DFT results

YCuBC (P4/nmm) was studied in r2SCAN, where its Y 4d partial density of states at the Fermi level per eV per Y atom equals 0.30, its Cu 3d partial density of states at the Fermi level per eV per Cu atom equals 0.11, its B 2p partial density of states at the Fermi level per eV per B atom equals 0.25 and its C 2p partial density of states at the Fermi level per eV per C atom equals 0.14.
cadmium thiogallate (P-42m) was studied in N12, where its static dielectric constant ε0 equals 9. Measurements on CdGa2S4 (I-4) find a static permittivity of 12.3 (in the basal plane, 300 K).
Within r2SCAN+U, a random alloy of GdV0.25Al0.75O3 (Pnma) is found to have an average nearest-neighbor distance d(V–O) of 1.99 angstrom and an average nearest-neighbor distance d(Al–O) of 1.92 angstrom.
Au2RbPSe4 (I222) was studied in PBEsol, where its minimum optical phonon frequency ω_min at the Γ point (imaginary modes negative) equals 11.61 1/cm.
Within rVV10, AlN (Fm-3m) (+1.5% uniaxial strain along [001]) is found to have a volume of 9 Å³/atom. When unstrained AlN (P63mc) is measured, the volume is 10.43 Å³/atom (diffraction).
Within r2SCAN+rVV10, a small hole polaron in δ-germanium disulfide (remark: no self-trapped carrier was found) is found to have a stabilisation energy of the self-trapped state of 0.00 eV.
Al5C3N (P63/mmc) was studied in r2SCAN + spin-orbit coupling, where its S (undoped, 900 K) equals -728 μV K⁻¹.
Within r2SCAN, the (010) surface of Ca3WO6 (P21/c) (ending in O over O and CaO) is found to have an ESS − EV (filled surface states) of 0.55 eV and an azimuthally averaged tensile surface stress of -0.2 N/m.
Within r2SCAN+rVV10, non-crystalline Si15.8Al14.6Ca8.1O61.5 (remark: a learned potential made the glass; this method failed its lab check; its conductivities tend to be low) is found to have an Allen-Feldman thermal conductivity at 100 K of 0.468 W/m·K, an Allen-Feldman thermal conductivity at 150 K of 0.665 W/m·K, an Allen-Feldman thermal conductivity at 200 K of 0.801 W/m·K, an Allen-Feldman thermal conductivity at 250 K of 0.898 W/m·K, an Allen-Feldman thermal conductivity at 400 K of 1.06 W/m·K and an Allen-Feldman thermal conductivity at 500 K of 1.12 W/m·K.
Within SevenNet-l3i5 (machine-learned potential), ZnMgBa2Ge2 (P-4m2) is found to have a highest phonon frequency at q = 0 for the cell used in the calculation of 204.9 1/cm and a mixing enthalpy with respect to P4/nmm BaMgGe and P4/nmm BaZnGe of 8.170 meV/atom.
Within HSE06, RbKSi6As6 (Pm) is found to have a computed direct gap Eg^dir of 1.46 eV.
C22H28N6O8Zn (P-1) was studied in r2SCAN+rVV10, where its energy offset between the first and second valence bands equals 0.24 eV.
SnY6P2Te3 (C2/m) was studied in r2SCAN+rVV10, where its C_abs/V of a small sphere in water (400–700 nm) equals 13 μm²/μm³ and its C_abs/V of a small sphere in water (700–1350 nm) equals 9.6 μm²/μm³.
Ga4B3Sb7 (R3m) was studied in PET-OMAD-S (machine-learned potential), where its polycrystalline shear modulus in the Voigt-Reuss-Hill approximation equals 34.03 GPa, its Young's modulus (Voigt–Reuss–Hill average) equals 86.71 GPa, its C11 equals 109.0 GPa, its C12 equals 36.23 GPa, its C13 equals 37.44 GPa and its C33 equals 138.7 GPa.
Sr2SbO2Te2 (C2/m) was studied in r2SCAN+rVV10, where its main component Vzz of the EFG tensor at Te equals -36.7 ×10²¹ V/m² and its asymmetry parameter η of the Te EFG tensor equals 0.45.
Within r2SCAN, Au4Y3Ge4 (Immm) is found to have an Y 4d partial density of states at the Fermi level per eV per Y atom of 0.35, an Au 5d partial density of states at the Fermi level per eV per Au atom of 0.069, a Ge 4s partial density of states at the Fermi level per eV per Ge atom of 0.028 and a Ge 4p partial density of states at the Fermi level per eV per Ge atom of 0.15.
Pa3KRb2S8 (R3m) was studied in r2SCAN+rVV10, where its nearest-neighbour bond length d(Pa–S) equals 2.67 angstrom, its nearest-neighbour bond length d(K–S) equals 3.06 angstrom and its nearest-neighbour bond length d(Rb–S) equals 3.14 angstrom.
Within r2SCAN, monoclinic gadolinium oxide (at 300 K) is found to have a lattice component of thermal conductivity (κl) of 2.9 W/m·K, a monoisotopic lattice thermal conductivity of 2.9 W/m·K, a lattice thermal conductivity at a grain size of 100 nm of 2.2 W/m·K, a lattice thermal diffusivity of 1.2 mm²/s, an isochoric volumetric heat capacity of 2.40 MJ/(m³ K) and a Cv-weighted anharmonic phonon linewidth as % of frequency of 5.0. In experiments on Gd2O3 (Ia-3), the thermal conductivity is 0.1 W/(cm K).
Al3Cu26PtSc6 (P-4m2) was studied in r2SCAN, where its average energy of a set of vacancies equals 1.29 eV.
The (110) surface of ZnGa2SiAs4 (I-42m) (ending in Ga2As2 over ZnSiAs2, from the bulk band edges) was studied in HSE06, where its surface IP equals 5.3 eV.
C15H14N4O6 (P-1) was studied in r2SCAN+rVV10, where its volume equals 9 Å³/atom.
C12H10N2PtS2 (C2/c) was studied in r2SCAN+rVV10, where its elastic constant C11 equals 33.6 GPa, its elastic constant C12 equals 12.1 GPa, its elastic constant C13 equals 6.5 GPa, its elastic constant C22 equals 16.5 GPa, its elastic constant C23 equals 5.9 GPa and its elastic constant C33 equals 19.9 GPa.
lithium manganate(V) (Pmn21) was studied in r2SCAN+U, where its u_rms(O) along a at 298 K equals 0.092 angstrom, its r.m.s. amplitude of vibration of oxygen parallel to the b axis at 298 K equals 0.093 angstrom and its 298 K rms displacement ⟨u_c²⟩^(1/2) of oxygen atoms equals 0.099 angstrom.
Within r2SCAN, Co5Mn (P4/mmm) is found to have a Mn 3d partial density of states at the Fermi level per eV per Mn atom of 0.33 and a Co 3d partial density of states at the Fermi level per eV per Co atom of 0.95.